Simulation summary

LaRhSn$_{2}$ (space group Cmcm) by SevenNet-l3i5 (machine-learned potential) => heat of formation -0.77 eV per atom
Pt5Ga (space group Cmmm) by r2SCAN => volume per atom 15.1 A^3/atom
Pb$_{2}$Sn$_{2}$ZnTe$_{5}$ (space group P3m1) by HLE17 => orientationally averaged effective hole mass (harmonic average) 1.607 m₀
HgCd$_{2}$Te$_{2}$Se (space group Cmc2$_{1}$), Cd-site In (In$_{Cd}$), growth conditions giving the lowest defect formation energy by r2SCAN+rVV10 with HSE06 band edges => ΔE$_{f}$(q = +1) with the Fermi energy at the VBM -0.67 eV, ΔE$_{f}$(q = 0) with the Fermi energy at the VBM 0.33 eV
Ta$_{5}$VC$_{6}$ (space group C2/m) by PBEsol => mass density 13.37 g/cm3, energy relative to the most stable decomposition products 31 meV/atom, DOS(E$_{F}$) 0.34 per eV per atom
Hf$_{2}$MoSiC$_{4}$ (space group P3m1), ordered, space group P3m1, 20% unlike pairs by r2SCAN => lattice parameter a 3.369 Å, cell parameter along the c axis 11.16 Å, mass density 8.011 g/cm3, mean NN distance 2.006 Å
In$_{6}$As$_{5}$N (space group P31m) by MACE-MPA-0 (machine-learned potential) => G$_{VRH}$ 23.68 GPa, Young's modulus (Voigt–Reuss–Hill average) 62.59 GPa, highest zone-center phonon frequency of the computed cell 424.3 1/cm, ΔH$_{mix}$ relative to InN (P63mc) and InAs (P63mc) 41.85 meV/atom, Poisson's ratio (Voigt–Reuss–Hill average) 0.322, theoretical Vickers hardness (H$_{v}$, empirical model) 3.576 GPa
Li2B4O7 (space group I41cd) by rVV10 => volume per atom 9.0 A^3/atom [observed: volume 8.89 Å³/atom (diffraction)]
HfCr$_{2}$CP (space group Cmcm) by r2SCAN => Hf-site V$_{zz}$ 11.8 ×10²¹ V/m², (V$_{xx}$ − V$_{yy}$)/V$_{zz}$ at the Hf site 0.06, magnitude of the Hf quadrupole coupling constant 963 MHz, frequency of the uppermost Hf NQR line 206 MHz, Cr-site V$_{zz}$ -2.76 ×10²¹ V/m², (V$_{xx}$ − V$_{yy}$)/V$_{zz}$ at the Cr site 0.65
CsNaCeS$_{3}$ (space group P2$_{1}$/m) by r2SCAN+rVV10 shifted to the HSE06 gap => calculated blueshift of the absorption onset from the bandgap 0.24 eV, direct-transition absorption onset at α = 10 × 10⁴ cm⁻¹ 2.63 eV, α$_{dir}$(589 nm) 0.00 per μm, ideal solar conversion efficiency of a 0.5 micron thick PV cell without phonon-assisted absorption 11.4 %
HgZnP$_{2}$O$_{7}$ (space group C2) by r2SCAN => effective mass m$_{n}$* for electrons 18° away from [101] 0.44 m₀, electron effective mass along b 0.48 m₀, effective mass m$_{n}$* for electrons 4° away from [10$\bar{1}$] 0.64 m₀
Cs$_{3}$Bi$_{2}$NpSe$_{6}$ (space group C2/m) by r2SCAN+rVV10 => calculated E$_{g}$ 1.15 eV
Sr$_{2}$Cu$_{3}$AgGe$_{4}$ (space group P$\bar{4}$m2) by r2SCAN => C$_{abs}$/V of a small sphere in water (400–700 nm) 31 μm²/μm³, C$_{abs}$/V of a small sphere in water (700–1350 nm) 4.5 μm²/μm³
Sr$_{2}$NiSbO$_{6}$ (space group I4/m) by r2SCAN+U (remark: without LO-TO splitting) => highest Γ-point phonon frequency 718 1/cm
Ca$_{2}$BiF (space group P2$_{1}$/c), for T = 300 K by r2SCAN+rVV10 => grain-interior phonon thermal conductivity parallel to a at 100 nm grain size 1.0 W/m·K, grain-interior phonon thermal conductivity parallel to b at 100 nm grain size 1.1 W/m·K, lattice thermal conductivity along the c axis within a single 100 nm grain 1.1 W/m·K
K3Ta2PO9 (space group P-3m1) by PBEsol => static relative permittivity 49.2